DFT results

When Sr6SbAs2P (space group P21/c) is calculated with r2SCAN+rVV10, the per-atom electron population of the occupied As(4p) states is 4.9, the arsenic 4p band centre (filled states only, valence band top at zero) is -0.72 eV, the per-atom electron population of the occupied P(3p) states is 5.0 and the phosphorus 3p band centre (filled states only, valence band top at zero) is -1.03 eV.
We ran r2SCAN on TiGeO4 (space group No. 65) and found that its computed direct band gap is 1.71 eV.
We ran r2SCAN on Pd2Zn6Al (space group C2/m) and found that its palladium 4d density of states at the Fermi energy per eV per palladium atom is 0.22, its zinc 3d density of states at the Fermi energy per eV per zinc atom is 0.007 and its aluminum 3p density of states at the Fermi energy per eV per aluminum atom is 0.56.
We ran r2SCAN on VPd11 (space group No. 65) and found that its relative change in magnetic moment per unit volumetric strain, (dM/M)/(dV/V) is 17.1 and its K is 181 GPa.
We ran r2SCAN, against HSE06's band edges on the Li(Zn) defect in CuMg4Zn12Be2AlTe20 (space group No. 82) and found that its deepest defect transition level, from the nearer of the VBM and CBM is 0.46 eV, its E_A − E_V is 0.46 eV, its classical carrier capture barrier ΔE_b is 4.26 eV and its acceptor-related emission peak energy is 1.65 eV.
We ran r2SCAN on TiPd4Al3 (space group No. 166) and found that its V/N is 14.6 Å3/atom.
When Ba8In2P (space group No. 12) is calculated with r2SCAN, the electron population outside the atomic regions per formula unit is 0.27.
When VO2(B) is calculated with r2SCAN+U, the real part of the relative permittivity at 633 nm is 4.9 and the absorptive part ε_2 of the complex permittivity for 633 nm light is 3.2.
When FeSeS (space group No. 14) is calculated with r2SCAN, the avg. on-site spring constant k of Fe is 264 N/m, the avg. on-site spring constant k of Se is 212 N/m and the avg. on-site spring constant k of S is 210 N/m.
We ran r2SCAN on La12MgCu5 (space group Immm) and found that its V_zz(Mg) is 0.18 ×10²¹ V/m², its η_Q(Mg) is 0.00, its Mg quadrupolar coupling constant C_Q (absolute value) is 0.876 MHz and its highest NQR transition frequency for Mg is 0.263 MHz.
We ran rev-vdW-DF2 on MoRu3Ni2 (space group Amm2) (+1% uniaxial strain along [100]) and found that its D(E) averaged from about 0.2 eV below to about 0.2 eV above E_F is 1.071 states/eV per atom, its energy difference ΔE with respect to the unstrained lattice is 2.233 meV per atom and its tension-positive uniaxial stress is 4.056 GPa.
We ran r2SCAN on SrCa3Te2S2 (space group No. 65) (+0.75% isotropic strain within the (001) plane) and found that its maximum first-shell bond length around strontium is 3.194 Å and its out-of-plane strain ε_⊥ for the (001) orientation is -0.436 %.
We ran r2SCAN, at 300 K with vibrations on Al2Ge2O7 (space group C2/c) and found that its r2SCAN volume at 300 K including vibrational effects is 11.55 Å3/atom. As measured, it has a volume of 11.39 Å³/atom (diffraction).
When Ca2MgN6C6O6 (space group No. 148) is calculated with vdW-DF2, the ΔH_f is -1.32 eV per atom.
We ran r2SCAN0 on α-BiFeO3 (+3.6% shear, axes [1-100] and [11-20]) and found that its total magnetic moment per atom is 0.00 μB per atom. As measured, BiFeO3 (perovskite) has a saturation moment per atom of 0.01 μB (in a saturating field, 5 K, weak ferromagnetism of canted antiferromagnet, epitaxial film, SQUID magnetometry).
When Ag6V2O5(AsO4)2 (space group No. 15) is calculated with HSE06, the computed direct band gap is 2.65 eV and the computed E_g^SOC is 2.62 eV.